- Na2H6PtO6 (P-3, 15 atoms per cell, diffraction): unit cell volume (experimental) 140 Å³, or 9.33 Å³ per atom
- HoBi (Fm-3m, 8 atoms per cell, powder X-ray diffraction at room temperature): unit cell volume (experimental) 241.2 Å³, or 30.15 Å³ per atom
- BaNdFe2O5 (P4/mmm, Z = 1, diffraction): unit cell volume (experimental) 121 Å³, or 13.44 Å³ per atom
- CeIr3 (rhombohedral PuNi3 type, R-3m, hexagonal axes, Z = 9, hexagonal setting, diffraction): unit cell volume (experimental) 636.5 Å³, or 17.68 Å³ per atom
- C11H9O4 (P-1, 48 atoms per cell, 298 K, diffraction): unit cell volume (experimental) 475.1 Å³, or 9.90 Å³ per atom
- C17H23NO4 (P1, 45 atoms per cell, 293 K, diffraction): unit cell volume (experimental) 387.3 Å³, or 8.61 Å³ per atom
- RbAu (CsCl type, Pm-3m, 2 atoms per cell): unit cell volume (experimental) 68.57 Å³, or 34.28 Å³ per atom
- ScCuO2 (P63/mmc, 8 atoms per cell, 290 K, diffraction): unit cell volume (experimental) 101.9 Å³, or 12.74 Å³ per atom
- BaLi9B15CO30 (P-31c, 112 atoms per cell, 298 K, diffraction): unit cell volume (experimental) 1030 Å³, or 9.19 Å³ per atom
- CoTi (bcc, Pm-3m, 2 atoms per cell, 298 K): unit cell volume (experimental) 26.84 Å³, or 13.42 Å³ per atom
- K2UO4 (I4/mmm, Z = 2, diffraction): unit cell volume (experimental) 246.7 Å³, or 17.62 Å³ per atom
- Lu2S3 (Al2O3 type, R-3c, hexagonal axes, 30 atoms per cell): unit cell volume (experimental) 714.3 Å³, or 23.81 Å³ per atom
- Nb3Cl5O2 (Pnnm, 40 atoms per cell, diffraction): unit cell volume (experimental) 782.2 Å³, or 19.56 Å³ per atom
- BaVSeO5F (Pbca, 72 atoms per cell, 293 K, diffraction): unit cell volume (experimental) 1112 Å³, or 15.45 Å³ per atom
- Zn3In2S6 (P3m1, 11 atoms per cell, diffraction): unit cell volume (experimental) 245.1 Å³, or 22.29 Å³ per atom
- FeSe (B10, P4/nmm, Z = 2): unit cell volume (experimental) 78.76 Å³, or 19.69 Å³ per atom
- La (cubic, Fm-3m, 4 atoms per cell): unit cell volume (experimental) 149.3 Å³, or 37.32 Å³ per atom
- CoAs3 (skutterudite, Im-3, Z = 8): unit cell volume (experimental) 551.4 Å³, or 17.23 Å³ per atom
- Ga41Mo8 (R-3, hexagonal axes, Z = 3, 300 K, diffraction): unit cell volume (experimental) 2562 Å³, or 17.43 Å³ per atom
- CeIn3 (Pm-3m, Z = 1, single crystal, powder X-ray diffraction): unit cell volume (experimental) 103.2 Å³, or 25.79 Å³ per atom
- HgGa2S4 (I-4, Z = 2): unit cell volume (experimental) 312.2 Å³, or 22.30 Å³ per atom
- C6H4BI (C2/m, Z = 4, 293 K, diffraction): unit cell volume (experimental) 631.4 Å³, or 13.15 Å³ per atom
- SnMo6S8 (R-3, hexagonal axes, 45 atoms per cell): unit cell volume (experimental) 829.4 Å³, or 18.43 Å³ per atom
- GeP (C2/m, Z = 12, 90 K, diffraction): unit cell volume (experimental) 497.9 Å³, or 20.75 Å³ per atom